Simulation summary

Task: estimate the r2SCAN+rVV10 result for Sr2(CN2)I2 (C2/m).
Answer: calculated minimum direct energy gap 4.54 eV and calculated E_gap with SO coupling 4.29 eV

Task: estimate the DFT-HSE06 result for orthorhombic NaCeMoO4 (Imma).
Answer: calculated minimum direct energy gap 1.96 eV

Task: estimate the DFT-HSE06 result for rhombohedral Ba4N2ICl (R-3m).
Answer: calculated minimum direct energy gap 1.90 eV, calculated E_gap with SO coupling 1.89 eV and calculated minimum vertical band gap in the presence of SOC 1.89 eV

Q: What does DFT-HSE06 give for LiYbO2 (I41/amd)?
A: The calculated minimum direct energy gap is 4.82 eV.

Task: estimate the DFT-HSE06 result for triclinic GaPuO4(OH)2 (P-1).
Answer: calculated minimum direct energy gap 2.88 eV

Task: estimate the DFT-HSE06 result for cubic SrZn3Ti4O12 (Im-3).
Answer: calculated minimum direct energy gap 3.55 eV and calculated E_gap with SO coupling 3.55 eV

Q: What does DFT-HSE06 give for trigonal CsAgPbF6 (P312)?
A: The calculated minimum direct energy gap is 3.09 eV, the calculated E_gap with SO coupling is 3.01 eV and the calculated minimum vertical band gap in the presence of SOC is 3.01 eV.

Q: What does DFT-HSE06 give for monoclinic BaAg2SnF8 (P2/m)?
A: The calculated minimum direct energy gap is 3.44 eV, the calculated E_gap with SO coupling is 3.38 eV and the calculated minimum vertical band gap in the presence of SOC is 3.38 eV.

Q: What does DFT-HSE06 give for triclinic Na2Co(CO3)2 (P-1)?
A: The calculated minimum direct energy gap is 4.82 eV.

Q: What does DFT-HSE06 give for monoclinic Na2US3 (C2/m)?
A: The calculated minimum direct energy gap is 2.41 eV.

Task: estimate the r2SCAN+rVV10 result for monoclinic Bi4O4Se3 (Cm).
Answer: calculated minimum direct energy gap 1.19 eV

Task: estimate the HSEsol result for AsSeI (P21/c).
Answer: calculated minimum direct energy gap 2.16 eV

Task: estimate the DFT-HSE06 result for Cu2ZnSiTe4 (I-4).
Answer: calculated minimum direct energy gap 1.55 eV, ρ 5.63 g/cm³ and energy above the convex hull of competing phases -11 meV per atom
In the lab, Cu2ZnSiTe4 (tetragonal) shows a density of 5.795 g/cm³ (from X-ray cell). In the lab, Cu2ZnSiTe4 (tetragonal, I-42m) shows a band gap of 1.47 eV.

Q: What does DFT-HSE06 give for orthorhombic KHo2CuSe4 (Cmcm) (remark: 4f levels left out)?
A: The calculated minimum direct energy gap is 1.91 eV.

Task: estimate the r2SCAN+U result for cubic V2SiO4 (Fd-3m).
Answer: calculated minimum direct energy gap 2.41 eV

Task: estimate the r2SCAN+rVV10 result for Rb3GdI6 (C2).
Answer: calculated minimum direct energy gap 2.83 eV and calculated E_gap with SO coupling 2.37 eV

Task: estimate the DFT-r2SCAN result for orthorhombic TlVO(SO4)2 (P212121).
Answer: calculated minimum direct energy gap 1.93 eV and calculated E_gap with SO coupling 1.76 eV

Task: estimate the DFT-HSE06 result for Rb2RuBrCl5 (I4mm).
Answer: calculated minimum direct energy gap 1.74 eV

Task: estimate the DFT-HSE06 result for monoclinic Rb2SrNpO4 (P2/m).
Answer: calculated minimum direct energy gap 3.10 eV

Task: estimate the DFT-HSE06 result for monoclinic trichlorobiphenyl (C12H7Cl3) (Cc).
Answer: calculated minimum direct energy gap 4.36 eV and calculated E_gap with SO coupling 4.04 eV

Task: estimate the DFT-HSE06 result for rhombohedral CsBe2SbCl8 (R-3).
Answer: calculated minimum direct energy gap 4.33 eV, calculated E_gap with SO coupling 3.91 eV and calculated minimum vertical band gap in the presence of SOC 4.01 eV

Q: What does DFT-HSE06 give for trigonal Hg3HfTe2F6 (P-3m1)?
A: The calculated minimum direct energy gap is 3.54 eV, the calculated E_gap with SO coupling is 3.21 eV and the calculated minimum vertical band gap in the presence of SOC is 3.37 eV.

Q: What does DFT-HSE06 give for triclinic C19H20Ru (P-1)?
A: The calculated minimum direct energy gap is 3.22 eV and the calculated E_gap with SO coupling is 3.19 eV.

Q: What does HSE06+D3 give for monoclinic tetraarsenic pentasulfide (As4S5) (P21/m)?
A: The calculated minimum direct energy gap is 2.74 eV, the ρ is 3.58 g/cm³ and the energy above the convex hull of competing phases is 16 meV per atom.
In the lab, As4S5 (P21/m) shows a density of 3.385 g/cm³ (uzonite).

Task: estimate the r2SCAN+rVV10 result for hexagonal CaAs (P-62m).
Answer: calculated minimum direct energy gap 1.23 eV

Q: What does DFT-HSE06 give for monoclinic Cd2Si2AsP3 (C2)?
A: The calculated minimum direct energy gap is 1.91 eV.

Task: estimate the DFT-HSE06 result for monoclinic NaYAs2O7 (C2).
Answer: calculated minimum direct energy gap 5.88 eV and calculated E_gap with SO coupling 5.79 eV

Q: What does DFT-HSE06 give for zero-dimensional perovskite Cs4PbBr6 (R-3c)?
A: The calculated minimum direct energy gap is 4.79 eV.
Experiment gives it an optical gap of 3.94 eV (single crystal, 295 K, optical absorption).

Q: What does DFT-r2SCAN give for TlMnPaO6 (P312)?
A: The calculated minimum direct energy gap is 2.35 eV and the calculated E_gap with SO coupling is 2.18 eV.

Q: What does DFT-HSE06 give for Mn3SiO4F2 (Pnma)?
A: The calculated minimum direct energy gap is 4.06 eV.

Q: What does DFT-HSE06 give for triclinic NiV2Te2O10 (P-1)?
A: The calculated minimum direct energy gap is 3.23 eV and the calculated E_gap with SO coupling is 3.01 eV.

Task: estimate the DFT-r2SCAN result for tetragonal CsGaF4 (P4/mmm).
Answer: calculated minimum direct energy gap 6.84 eV